Calculated properties

formula; symmetry; experiment; functional; energy of formation [eV/atom]
tetragonal LaYRhAl₄Si₂; P4/nmm, tetragonal; -; DFT-r2SCAN; -0.77
Nb5Ga3; I4/mcm; formation enthalpy = -212 kJ/mol (by direct synthesis calorimetry); DFT-r2SCAN; -0.40